Computed values

monoclinic PtO(SO4) (C2/c)
functional: LDA
volume: 11.6 Å³/atom

SnICl (Pca21)
functional: rev-vdW-DF2
theoretical energy gap: 2.49 eV

monoclinic AgCoF5 (C2/c)
functional: r2SCAN+rVV10
maximum local magnetic moment: 2.95 μ_B
μ_0M: 0.00 T
energy of the lowest non-ferromagnetic order relative to the ferromagnetic state: -33 meV per magnetic atom

Cs2AgInCl6 double perovskite (Fm-3m)
functional: HSE06@PBE
theoretical energy gap: 2.26 eV

orthorhombic BeSnF4 (Pmn21)
functional: r2SCAN
total magnetic moment per atom: 0.00 Bohr magnetons per atom

monoclinic Tl2HgO2 (C2/m)
functional: r2SCAN+rVV10
theoretical density: 9.96 g/cm3
energy above the convex hull of competing phases: -4 meV/atom
cohesive energy per atom: 2.87 eV per atom

monoclinic BiSbI4Cl2 (C2/m)
functional: r2SCAN+D4
volume: 39.5 Å³/atom

SrI2 (Fm-3m), -1.5% biaxial strain in the (001) plane
functional: SevenNet-0 (machine-learned potential)
volume: 42.7 Å³/atom
experiment: unstrained SrI2 (Pbca): volume 41.18 Å³/atom (diffraction)